[r²SCAN+rVV10] GdInCl6 (space group C2): effective mass of electrons = 50.00 m_e
[r²SCAN+U] KCdPuCl6 (space group P-31c): normalized first moment of the occupied Pu 5f projected density of states about the VBM = -0.56 eV, number of electrons in occupied 3p states per Cl atom = 5.5, normalized first moment of the occupied Cl 3p projected density of states about the VBM = -2.66 eV
[r²SCAN+rVV10] K2MnGeTe4 (space group I-42m): avg. Bader charge (K) = 0.79 e, avg. Bader charge (Mn) = 0.96 e, avg. Bader charge (Ge) = 0.45 e, avg. Bader charge (Te) = -0.75 e
[HSE06+D3] SnCl3Br (space group Pmn21), 0.5 GPa: d_max from Cl to its first coordination shell = 2.293 Å
[PBEsol] CaLu2O4 (space group Pnma): hydrogenic donor binding energy = 23.3 meV, hydrogenic donor radius = 10.8 Å, total (electronic + ionic) dielectric constant ε0 for screening of a point charge = 27.9
[MACE-MPA-0 (machine-learned potential)] LaScInN3 (space group P2/m): bulk modulus B0 = 134 GPa
[r²SCAN+U] BaY2NiO5 (space group Immm), for T = 300 K: 50% quantile of the κL-weighted phonon frequency distribution for a 100 nm grain size = 88 cm-1, 90% quantile of the κL-weighted phonon frequency distribution for a 100 nm grain size = 303 cm-1
[HSE06] dehydroxylated pyrophyllite (Al2Si4O11) (space group P-1): theoretical direct band gap = 6.12 eV
[r2SCAN] LaRhPdGe2(001) slab (space group P4/nmm): specific surface energy = 1.44 J m⁻²
[r²SCAN+rVV10] hexagonal ZnO(11-20) on tetragonal ZnGeP2(100): separation work = 1.49 J m⁻², d_min (film–substrate) = 1.79 Å, interfacial dipole shift = 0.65 eV
[revPBE+D3] olivine-type cadmium orthogermanate: volume = 14.0 A^3/atom; vs observed: volume 13.54 Å³/atom (diffraction)
[r2SCAN] YNi2Ga2 (space group P4/nmm): total magnetic moment per atom = 0.00 μB/atom